PET-OMat-S (machine-learned potential) run on monoclinic Al7P2As3Sb2 (Cm) finished: bulk modulus = 64 GPa
r²SCAN+U run on Sr4CrMoO8 (C2/m), at 300 K finished: cubic forces at classical thermal displacements percent of harmonic = 15, four phonon percent of heat carrying phonons scattering = 10, tunnelling percent of conductivity = 8
HSE run on tetragonal Ni5Au (P4/mmm) (remark: doubtful) finished: volume = 12 Å³ per atom
r²SCAN+rVV10 run on HgCdO2 (Pnnm) finished: volume = 15 Å³ per atom [expt.: HgCdO2 (C2/m): volume = 15.04 Å³/atom (diffraction)]